Calculations on strontium hafnium oxide (Sr$_{2}$Hf$_{3}$O$_{8}$) [C2/m, monoclinic] with HSE06 yield a calculated least direct gap of 6.15 eV and a calculated band gap with spin-orbit coupling of 5.95 eV.
With HSE06, we obtain for V4O5F7 [P1] a calculated least direct gap of 2.65 eV.
With HSE06, we obtain for orthorhombic LaInO$_{3}$ [Pnma, orthorhombic] a calculated least direct gap of 4.31 eV and a calculated band gap with spin-orbit coupling of 4.31 eV.
With HSE06, we obtain for barium aluminum osmium oxide (Ba$_{2}$AlOsO$_{6}$) [Fm$\bar{3}$m, cubic] a calculated least direct gap of 2.15 eV.
With HSE06, we obtain for cerium actinium uranium sulfide (Ce$_{2}$AcUS$_{8}$) [Pmmm, orthorhombic] a calculated least direct gap of 1.36 eV.
Calculations on rubidium nickel chromium sulfide (Rb$_{2}$NiCrS$_{4}$) [Fddd, orthorhombic] with HSE06 yield a calculated least direct gap of 1.21 eV.
In the lab, Li2CoSnS4 (Pc) shows a band gap of 2.42 eV (monoclinic). With HSE06, we obtain for wurtz-kesterite Li$_{2}$CoSnS$_{4}$ a calculated least direct gap of 3.23 eV and a calculated band gap with spin-orbit coupling of 3.02 eV.
Calculations on orthorhombic Sr$_{2}$Ge [Pnma, orthorhombic] with r²SCAN yield a calculated least direct gap of 0.68 eV.
With HSE06, we obtain for ScSeBr [Pmmn, orthorhombic] a calculated least direct gap of 2.41 eV and a calculated band gap with spin-orbit coupling of 2.29 eV.
With HSE06, we obtain for SrZnFe(PO$_{4}$)$_{2}$ [P$\bar{1}$, triclinic] a calculated least direct gap of 3.82 eV.
With r2SCAN+U, we obtain for LiCo$_{2}$TeO$_{6}$ [P1, triclinic] a calculated least direct gap of 1.18 eV and a calculated band gap with spin-orbit coupling of 0.98 eV.
As measured, CaO (Fm-3m) has a smallest direct gap of 7.08 eV (assigned to Γ though others put the least direct gap at X, at an unstated temperature). With HSE06, we obtain for calcium oxide (CaO) a calculated least direct gap of 5.73 eV.
With HSE06, we obtain for lutetium bismuth oxide (LuBiO$_{3}$) [R3c, rhombohedral] a calculated least direct gap of 4.64 eV, a calculated band gap with spin-orbit coupling of 4.08 eV, a density of 9.11 g/cm³ and an energy above competing phases of 45 meV/atom.
With HSE06, we obtain for C$_{13}$H$_{13}$NOS [P2$_{1}$, monoclinic] a calculated least direct gap of 3.94 eV and a calculated band gap with spin-orbit coupling of 3.89 eV.
With r2SCAN+U, we obtain for rubidium strontium plutonium oxide (RbSr$_{2}$PuO$_{5}$) [Immm, orthorhombic] a calculated least direct gap of 2.05 eV and a calculated band gap with spin-orbit coupling of 1.87 eV.
Calculations on SrPbSe2 [I41/amd] with r2SCAN+rVV10 yield a calculated least direct gap of 1.84 eV.